Formula; Space group; Case; Theory; Remark; Result; expt.
Mn-Au-Zn compound MnAu4Zn3; I4/mmm; -; PBEsol; -; "lattice constant a 4.470 Å; lattice constant c 12.32 Å; density 14.02 g/cm³; mean distance to the nearest neighbour 2.702 Å"; -
lanthanum gallium germanide (La4Ga3Ge); Pmm2; -; r2SCAN; -; "magnetisation 0.074 T; spin polarisation at Fermi level 43 %"; -
V2NiCu; Ama2; -; r2SCAN; -; net moment 0.33 μB per atom; -
V-Au-Ga compound VAuGa; P2_1/m; -; r2SCAN + spin-orbit coupling; -; "magnetic anisotropy constant 0.48 MJ/m³; magnetic anisotropy energy 0.14 meV per magnetic atom"; -
FeCoBe2; Fm-3m; no spin; r2SCAN; -; volume 8.6 Å³ per atom; -
a-(Bi2O3)0.398(PbO)0.496(Ta2O5)0.105; -; -; r2SCAN+rVV10; a learned potential made the glass; "Cahill-Pohl minimum thermal conductivity at 300 K 0.40 W/(m K); Cahill-Pohl minimum thermal conductivity at high temperature 0.41 W/(m K); longitudinal speed of sound 2.48 km/s; transverse speed of sound 1.34 km/s"; -
EuSr3N2I2; P3m1; -; r2SCAN+rVV10; -; energy of formation -1.37 eV per atom; -
strontium lanthanum copper oxide (SrLa3Cu2O8); Amm2; -; r2SCAN; -; "electrons per atom (filled shells, O 2p) 4.9; band centre from the Fermi level (filled shells, O 2p) -3.10 eV"; -
Na5TaS4Br2; Amm2; -; r2SCAN+rVV10; -; "electrons per atom (filled shells, Ta 5d) 3.6; electrons per atom (filled shells, S 3p) 4.9; band centre from the valence band top (filled shells, S 3p) -1.52 eV; electrons per atom (filled shells, Br 4p) 5.7; band centre from the valence band top (filled shells, Br 4p) -1.64 eV"; -
La-Rh-Ir-Sn compound La3Rh2IrSn3; P-62m; -; r2SCAN; -; "states at the Fermi level per eV per atom of its element (La 5d) 0.85; states at the Fermi level per eV per atom of its element (La 4f) 0.11; states at the Fermi level per eV per atom of its element (Rh 4d) 0.55; states at the Fermi level per eV per atom of its element (Ir 5d) 0.52; states at the Fermi level per eV per atom of its element (Sn 5s) 0.025; states at the Fermi level per eV per atom of its element (Sn 5p) 0.67"; -
cesium tetrafluoroarsenite (CsAsF4); P2_1; -; r2SCAN; -; "strongest Raman line 650 cm-1; strongest Raman line percent of area 25; strongest Raman line efficiency 31 ×10⁻⁹ per cm per sr; total Raman efficiency 120 ×10⁻⁹ per cm per sr; mean electronic permittivity 2.16"; -
GdAgOS; P4/nmm; -; DD-r2SCANH; -; net moment 1.75 μB per atom; -
Sr-Pt-In compound Sr8Pt2In; C2/m; -; r2SCAN; -; "width of hyperbolic range 0.00 eV; mean interband ε2 from 800 to 2500 nm 28"; -
strontium tin vanadium oxide (Sr3Sn2VO9); C2/m; -; r2SCAN+U; -; "energy above hull 50 meV/atom; density 6.03 g/cm³; formation energy with spin-orbit coupling -2.655 eV/atom"; -
Ni3Fe2(SeO3)6·2H2O; P-1; -; r2SCAN+U+rVV10; -; "shear modulus 33 GPa; Young's modulus 81 GPa"; -
tin molybdenum oxide (SnMoO4); I4_1md; evaluated at temperature T = 300 K; r2SCAN; -; "lattice thermal conductivity (a) 25 W/(m K); lattice thermal conductivity (b) 25 W/(m K); lattice thermal conductivity (c) 31 W/(m K)"; -
C7H11N3O5; P2_1; -; r2SCAN+rVV10; -; "energy above hull 220 meV/atom; cohesive energy 4.63 eV/atom; density 1.67 g/cm³"; -
Sm2SCl4; C2/c; -; r2SCAN; -; "shear modulus 23.3 GPa; Young's modulus 61.0 GPa; Poisson ratio 0.31; density 4.61 g/cm³; hydrostatic bulk modulus 52.5 GPa; universal anisotropy index 0.66"; -
Ga2Cu2Ni2TiHf; P-4m2; -; r2SCAN; -; states at Fermi level with spin-orbit coupling 0.39 per eV per atom; -
Ba2PtH6; Cmce; -; r2SCAN; -; highest polar longitudinal frequency 1729 cm-1; -
fluorite TiO2; Fm-3m; -; GFN1-xTB (tight binding); -; volume 9.0 Å³ per atom; TiO2 (P42/mnm): volume = 10.41 Å³/atom (diffraction)
Ba5BiSbO2; P4/mmm; -; r2SCAN shifted to the HSE06 gap + spin-orbit coupling; -; "calculated onset above band gap 0.19 eV; onset of direct absorption at 10 per μm 1.99 eV; direct absorption at 589 nm 11 per μm; efficiency of an ideal solar cell 0.5 μm thick by direct absorption 14.9 %"; -
SC16 gallium(III) arsenide; Pa-3; iron-for-gallium substitution, 1-in-16 replacement; HSE06; doubtful: it includes the strain energy of another functional's geometry; substitution energy 1.05 eV; -
manganese scandium oxide (MnSc2O); R3m; -; HSE06; -; lowest optical phonon at the zone centre (negative if imaginary) 121.3 cm⁻¹; -
W-Ir compound WIr3; Pmmn; -; r2SCAN; -; "interband ε2 (3 eV) 35; interband ε2 (5 eV) 14"; -
YBiSe3; P21/m; interstitial Se, in the growth that favours it most; r2SCAN+rVV10 with HSE06 band edges; further charges may be stable; formation energy with Fermi level at valence band top (charge -2) 4.04 eV; -
lithium ditellurite (Li2Te2O5); Pccn; -; r2SCAN + spin-orbit coupling; -; "valence spin splitting 0.00 meV; valence spin splitting coefficient α 0.00 eV Å; conduction spin splitting 0.00 meV; conduction spin splitting coefficient α 0.00 eV Å"; -
Ta2Nb2C3; R-3m; (10-14) surface; r2SCAN; -; work function 3.56 eV; -
BaLu2S4; Pnma; at 600 K; r2SCAN; -; "lattice thermal conductivity 1.9 W/(m K); isotopically pure lattice thermal conductivity 1.9 W/(m K); lattice thermal conductivity in 100 nm grains 1.4 W/(m K); lattice thermal diffusivity 1.1 mm²/s; isochoric heat capacity 1.65 MJ/(m³ K); heat capacity weighted anharmonic linewidth percent of frequency 3.6"; -
Sr-Ni-In compound Sr3Ni4In2; C2/m; -; r2SCAN; -; "mean Bader basin volume (Sr) 20.8 Å³; mean Bader basin volume (Ni) 21.5 Å³; mean Bader basin volume (In) 27.7 Å³"; -
LaTaSe3; C2/m; -; r2SCAN; -; volume 24.4 Å³ per atom; -
Y5NS4; I4/mmm; -; r2SCAN; -; "interband ε2 (0.5 eV) 27; interband ε2 (0.75 eV) 14; interband ε2 (1 eV) 5.5; interband ε2 (1.25 eV) 8.1; interband ε2 (1.5 eV) 9.1; interband ε2 (2 eV) 3.0"; -